## C7H2Ag2O6 in C2/c
r2SCAN+rVV10 results
mean Bader basin volume (Ag): 18.7 Å³
mean Bader basin volume (H): 4.6 Å³
mean Bader basin volume (C): 7.5 Å³
mean Bader basin volume (O): 13.2 Å³

## K2NiRh2Se6 (potassium nickel rhodium selenide) in C2/m
r2SCAN results
formation energy: -0.74 eV/atom

## aluminum monoxycarbide (Al2CO) in R-3m
r2SCAN + spin-orbit coupling results
remark: The undoped crystal's own electrons and holes change the coefficient by 10 μV/K or more up to 10¹⁸ per cm³ at 900 K, and the second set's often at heavier doping and lower temperature too. Those values hang on the gap, and on giving electrons and holes the same relaxation time. r2SCAN usually makes a gap too narrow. HSE06 gives these bands a gap of 1.76 eV
undoped Seebeck coefficient (900 K): -334 μV/K

## Cu2GaAlSe4 (copper gallium aluminum selenide) in I-42m, N dopant on a Se site (N_Se)
r2SCAN with HSE06 band edges results
remark: further charges may be stable
unpaired electrons (charge 0): 1
unpaired electrons (charge -1): 0.00

## tetragonal ZrSiO4 (100) on hexagonal YInO3 (10-10)
r2SCAN+rVV10 results
work of separation: 1.68 J/m²
shortest distance across: 2.04 Å
interface dipole: 1.66 eV

## LiO in C2/m, -2.4% uniaxial strain along [010]
SCAN results
volume: 8.7 Å³/atom
lab value: unstrained LiO (P63/mmc): volume 8.37 Å³/atom (diffraction)

## Tl4OBrF in P21/m
r2SCAN+rVV10 results
nearest neighbours (Tl–O): 2.31 Å
nearest neighbours (Tl–F): 2.48 Å
nearest neighbours (Tl–Br): 3.20 Å

## YNi4Ga intermetallic in Cmmm
r2SCAN results
states at the Fermi level: 0.47 per eV per atom

## HoY7O12 (holmium yttrium oxide) in I212121
HSE06 results
remark: 4f levels left out
calculated least direct gap: 5.67 eV

## thallium hexafluorosilicate (Tl2SiF6) in Fm-3m
r2SCAN results
volume: 16.7 Å³/atom

## antifluorite rubidium selenide
r2SCAN+rVV10 results
mean electron effective mass: 0.33 m_e

## P-43m Cu3TaTe4(100) on Pm-3m BaSnO3(100)
r2SCAN+rVV10 results
shortest distance across: 1.89 Å

## BaP4Te2 in Pnma, Se dopant on a P site (Se_P), 4c site (0.1, 0.25, 0.67)
r2SCAN+rVV10 with HSE06 band edges results
remark: further charges may be stable
transition level above valence band (+1/-1): 0.98 eV
transition level below conduction band (+1/-1): 0.73 eV

## half-Heusler TiCoAs in F-43m
HSE06 results
longitudinal speed of sound in a polycrystal: 6.803 km/s
transverse speed of sound in a polycrystal: 3.846 km/s
elastic Debye temperature: 527.5 K

## LaPd2Ge2 (lanthanum palladium germanide) in I4/mmm
r2SCAN results
volume: 19.5 Å³/atom

## Li2GeMoN4 in I-4, (001) in-plane biaxial strain of -1%
HSE06 results
lowest optical phonon at the zone centre (negative if imaginary): 247.3 cm⁻¹

## MoC3OS2Cl7 in Pc
r2SCAN+U+rVV10 results
field gradient Vzz (Mo): 17.6 ×10²¹ V/m²
field gradient's asymmetry (Mo): 0.14
quadrupole coupling size (Mo): 9.37 MHz
highest NQR line (Mo): 2.80 MHz
field gradient Vzz (O): -1.49 ×10²¹ V/m²
field gradient's asymmetry (O): 0.43

## amorphous Al74Hf26 oxide
r2SCAN+rVV10 results
remark: a learned potential made the glass
harmonic heat capacity (500 K): 0.603 J/(g K)
harmonic heat capacity (600 K): 0.631 J/(g K)

## KCuCrF6 (potassium copper chromium fluoride) in P21/c
r2SCAN+U results
net magnetic moment: 0.00 μB/atom

## CaC2-type barium peroxide, Cl dopant on an O site (Cl_O)
HSE06 results
remark: further charges may be stable
transition level above valence band (+1/-1): 1.90 eV
transition level below conduction band (+1/-1): 1.92 eV

## Cs2TlCl3 (cesium thallium chloride) in Immm
PBEsol results
lowest optical phonon at the zone centre (negative if imaginary): -49.92 cm⁻¹
mean electronic relative permittivity: 3.026
long-wavelength refractive index (mean over directions): 1.740

## MnRu5 in P-62m
r2SCAN results
log moment slope with log volume: 2.25
hydrostatic bulk modulus: 272 GPa

## Ni9Sn2Sb in P4/mmm
r2SCAN results
nearest neighbours (Ni–Ni): 2.60 Å
nearest neighbours (Ni–Sb): 2.60 Å
nearest neighbours (Ni–Sn): 2.60 Å

## monoclinic Gd2O3 in C2/m, Gd and O on each other's sites, charge: 0
r2SCAN results
remark: ends as another defect, in which an exchanged atom lies far from the site that it was given
energy to exchange two nearby atoms: 9.21 eV